First-principles data

- rhombohedral In<sub>4</sub>C<sub>3</sub> (No. 166): PBEsol elastic constant C<sub>33</sub> 166.8 GPa, elastic constant C<sub>44</sub> 53.51 GPa, polycrystalline Poisson's ratio ν (Hill average) 0.278, aggregate compressional wave velocity V<sub>P</sub> 5.082 km/s, transverse sound velocity v<sub>t</sub> of the polycrystalline aggregate 2.820 km/s, θ<sub>D</sub> from elastic constants 365.8 K
- tetragonal NbTaTe (No. 99): HSE06+D3(BJ) elastic constant C<sub>33</sub> 120.2 GPa, elastic constant C<sub>44</sub> 31.81 GPa, polycrystalline Poisson's ratio ν (Hill average) 0.294
- tetragonal AlGa<sub>2</sub>Zr (No. 123): HSE06 elastic constant C<sub>33</sub> 175.2 GPa, elastic constant C<sub>44</sub> 49.33 GPa, polycrystalline Poisson's ratio ν (Hill average) 0.316, aggregate compressional wave velocity V<sub>P</sub> 5.062 km/s, transverse sound velocity v<sub>t</sub> of the polycrystalline aggregate 2.623 km/s, θ<sub>D</sub> from elastic constants 339.4 K
- orthorhombic PbFeO<sub>4</sub>B (No. 62): B3LYP elastic constant C<sub>33</sub> 95.9 GPa, elastic constant C<sub>44</sub> 58.9 GPa, elastic constant C<sub>66</sub> 45.1 GPa
- rutile-type ZnF<sub>2</sub>: BEEF-vdW elastic constant C<sub>33</sub> 168 GPa, elastic constant C<sub>44</sub> 31.5 GPa, elastic constant C<sub>66</sub> 69.1 GPa; vs experiment: C33 192.2 GPa, C44 39.5 GPa, C66 80.7 GPa
- NaCl-type LaTe: optB88-vdW elastic constant C<sub>33</sub> 148 GPa, elastic constant C<sub>44</sub> 8.2 GPa, elastic constant C<sub>66</sub> 8.2 GPa
- Ta4Mo3 (R-3m): PBEsol elastic constant C<sub>33</sub> 345.6 GPa, elastic constant C<sub>44</sub> 106.4 GPa, polycrystalline Poisson's ratio ν (Hill average) 0.342, aggregate compressional wave velocity V<sub>P</sub> 4.925 km/s, transverse sound velocity v<sub>t</sub> of the polycrystalline aggregate 2.415 km/s, θ<sub>D</sub> from elastic constants 317.2 K
- tetragonal PtRuLaSi<sub>2</sub> (No. 129): PBEsol elastic constant C<sub>33</sub> 221.2 GPa, elastic constant C<sub>44</sub> 63.02 GPa, polycrystalline Poisson's ratio ν (Hill average) 0.316, aggregate compressional wave velocity V<sub>P</sub> 5.153 km/s, transverse sound velocity v<sub>t</sub> of the polycrystalline aggregate 2.671 km/s, θ<sub>D</sub> from elastic constants 342.8 K
- Bi12SiO20 (I23): PBEsol elastic constant C<sub>33</sub> 127 GPa, elastic constant C<sub>44</sub> 25.9 GPa, elastic constant C<sub>66</sub> 25.9 GPa; vs experiment: C44 24.7 GPa
- PbAlO(BO3) (Pnma): revTPSS elastic constant C<sub>33</sub> 148 GPa, elastic constant C<sub>44</sub> 89.4 GPa, elastic constant C<sub>66</sub> 56.7 GPa
- trigonal Ga<sub>5</sub>InAs<sub>6</sub> (No. 157): PBEsol elastic constant C<sub>33</sub> 144.5 GPa, elastic constant C<sub>44</sub> 31.53 GPa, polycrystalline Poisson's ratio ν (Hill average) 0.256, Vickers hardness predicted by an empirical model 5.863 GPa, aggregate compressional wave velocity V<sub>P</sub> 4.691 km/s, transverse sound velocity v<sub>t</sub> of the polycrystalline aggregate 2.686 km/s
- tetragonal Cu<sub>2</sub>VZrSi<sub>4</sub> (No. 99): PBEsol elastic constant C<sub>33</sub> 230.8 GPa, elastic constant C<sub>44</sub> 124.2 GPa, polycrystalline Poisson's ratio ν (Hill average) 0.225, aggregate compressional wave velocity V<sub>P</sub> 7.152 km/s, transverse sound velocity v<sub>t</sub> of the polycrystalline aggregate 4.263 km/s, θ<sub>D</sub> from elastic constants 586.3 K
- rhombohedral AlBP<sub>2</sub> (No. 160), keeping the AlBAs<sub>2</sub> lattice: r2SCAN elastic constant C<sub>33</sub> 190.2 GPa, elastic constant C<sub>44</sub> 59.11 GPa, polycrystalline Poisson's ratio ν (Hill average) 0.130, aggregate compressional wave velocity V<sub>P</sub> 7.959 km/s, transverse sound velocity v<sub>t</sub> of the polycrystalline aggregate 5.192 km/s, θ<sub>D</sub> from elastic constants 644.0 K
- Hf2Ti2NbN5 (R-3m): PBEsol elastic constant C<sub>33</sub> 464.7 GPa, elastic constant C<sub>44</sub> 215.8 GPa, polycrystalline Poisson's ratio ν (Hill average) 0.254, aggregate compressional wave velocity V<sub>P</sub> 7.250 km/s, transverse sound velocity v<sub>t</sub> of the polycrystalline aggregate 4.165 km/s, θ<sub>D</sub> from elastic constants 630.5 K
- Nb4AuSiC2 (P-6m2): PBEsol elastic constant C<sub>33</sub> 311.6 GPa, elastic constant C<sub>44</sub> 108.7 GPa, polycrystalline Poisson's ratio ν (Hill average) 0.324, aggregate compressional wave velocity V<sub>P</sub> 6.038 km/s, transverse sound velocity v<sub>t</sub> of the polycrystalline aggregate 3.083 km/s, θ<sub>D</sub> from elastic constants 424.9 K
- rhombohedral Ir<sub>3</sub>TaO<sub>8</sub> (No. 148): r2SCAN elastic constant C<sub>33</sub> 422.4 GPa, elastic constant C<sub>44</sub> 149.0 GPa, polycrystalline Poisson's ratio ν (Hill average) 0.312, aggregate compressional wave velocity V<sub>P</sub> 6.358 km/s, transverse sound velocity v<sub>t</sub> of the polycrystalline aggregate 3.326 km/s, θ<sub>D</sub> from elastic constants 514.6 K
- Th3P4-type Hf<sub>3</sub>N<sub>4</sub>: HSEsol elastic constant C<sub>33</sub> 476 GPa, elastic constant C<sub>44</sub> 144 GPa, elastic constant C<sub>66</sub> 144 GPa
- V3Te2 (I4/mmm): HSE06+D3(BJ) elastic constant C<sub>33</sub> 137.7 GPa, elastic constant C<sub>44</sub> 8.38 GPa, polycrystalline Poisson's ratio ν (Hill average) 0.342
- tetragonal CaKRbH<sub>4</sub> (No. 107): PBEsol elastic constant C<sub>33</sub> 38.74 GPa, elastic constant C<sub>44</sub> 11.61 GPa, polycrystalline Poisson's ratio ν (Hill average) 0.215, aggregate compressional wave velocity V<sub>P</sub> 4.352 km/s, transverse sound velocity v<sub>t</sub> of the polycrystalline aggregate 2.621 km/s, θ<sub>D</sub> from elastic constants 319.0 K
- HfRh4Zn2Si (P4/mmm): HSE06 elastic constant C<sub>33</sub> 277.6 GPa, elastic constant C<sub>44</sub> 91.33 GPa, polycrystalline Poisson's ratio ν (Hill average) 0.326, aggregate compressional wave velocity V<sub>P</sub> 5.419 km/s, transverse sound velocity v<sub>t</sub> of the polycrystalline aggregate 2.756 km/s, θ<sub>D</sub> from elastic constants 382.5 K
- Zr6FeSb2 (P-62m): PBEsol elastic constant C<sub>33</sub> 195.3 GPa, elastic constant C<sub>44</sub> 76.06 GPa, polycrystalline Poisson's ratio ν (Hill average) 0.277, aggregate compressional wave velocity V<sub>P</sub> 5.298 km/s, transverse sound velocity v<sub>t</sub> of the polycrystalline aggregate 2.942 km/s, θ<sub>D</sub> from elastic constants 356.2 K
- CO2 (P42/mnm), at 4 GPa: HSE06+D3 elastic constant C<sub>33</sub> 39.20 GPa, elastic constant C<sub>44</sub> 16.73 GPa, polycrystalline Poisson's ratio ν (Hill average) 0.360; vs experiment: CO2 (Pa-3) at ambient pressure: Poisson's ratio 0.26 (80 K)
- pseudobrookite Ti<sub>2</sub>MgO<sub>5</sub>: vdW-DF-cx elastic constant C<sub>33</sub> 253 GPa, elastic constant C<sub>44</sub> 78.2 GPa, elastic constant C<sub>66</sub> 50.7 GPa
- hexagonal Os (No. 194): PBE0 elastic constant C<sub>33</sub> 954 GPa, elastic constant C<sub>44</sub> 306 GPa, elastic constant C<sub>66</sub> 306 GPa; vs experiment: C33 819.9 GPa (single crystal, 300 K), C44 259.2 GPa (single crystal, 300 K), C66 268 GPa (single crystal)